DFT results

HfRh6Si4 (P-6m2) was studied in r²SCAN, where its V/N equals 14.0 A^3/atom.
TiFeNi2 (P4/mmm) was studied in r²SCAN, where its V/N equals 11.8 A^3/atom.
face-centered cubic Zr was studied in GGA-PBE, where its V/N equals 23.3 A^3/atom. In the lab, Zr (Im-3m) shows a volume of 23.72 Å³/atom (diffraction).
Ge3B4O8Te4 (I-4) was studied in GGA-PBE, where its V/N equals 32.3 A^3/atom.
LiTi4MoAl4 (P4/m) was studied in r²SCAN, where its V/N equals 15.9 A^3/atom.
K2BaOsO6 (Fm-3m) was studied in r²SCAN, where its V/N equals 17.3 A^3/atom.
Within PET-OMAD-S (machine-learned potential), Sr2N (R-3m) is found to have a V/N of 30.5 A^3/atom.
Within PET-OMAD-S (machine-learned potential), BAlN2 (P-4m2) is found to have a V/N of 8.1 A^3/atom.